DFT results

Formula  Symmetry  Functional  Melting temperature from a DFT-corrected interatomic potential [K]  Enthalpy of fusion from a DFT-corrected potential [kJ/mol]  ΔV/V on melting (DFT-corrected MLIP) [%]  measured
Al₂Ho  Fd3̄m  PET-OMat corrected by PBEsol, by thermodynamic integration  1822  91.2  10.5  melting point = 1803 K